DFT results

chalcostibite CuSbS2 (Pnma), -0.8% uniaxial strain along [010] by GLLB-SC -> calculated Eg (direct) 2.174 eV [lab value: unstrained CuSbS2 (Pnma): smallest direct gap = 1.6 eV (300 K, optical absorption)]
BaTiS₃ (Cmmm, no. 65), in the BaHfS₃ lattice by r2SCAN -> calculated Eg (direct) 0.287 eV [lab value: unstrained BaTiS3 (hexagonal room-temperature phase, P63cm): band gap = 0.3 eV (300 K, scanning tunnelling spectroscopy)]
Cu₂ZnSnS₄ (I-4, no. 82), uniaxial strain ∥ [110]: -3.6% by revM06 -> calculated Eg (direct) 3.128 eV
TiPt2SSe5 (P3m1) by HSE06 (remark: doubtful) -> calculated Eg (direct) 0.629 eV
PbGe₂Br₆ (C2/m, no. 12), 2D form, N = 2 layers by HSE06 -> calculated Eg (direct) 3.306 eV, mh* (harmonic average over directions) 1.932 m0
Ga₃AlP₂As₂ (Amm2, no. 38) by r2SCAN0 -> calculated Eg (direct) 2.992 eV
KBiZr₂O₆ (P4mm, no. 99), in the KBiTi₂O₆ lattice by PBEsol -> calculated Eg (direct) 3.580 eV
KTlSeS (Ima2, no. 46), uniaxial strain ∥ [010]: +2.25% by MS-PBEl -> calculated Eg (direct) 1.696 eV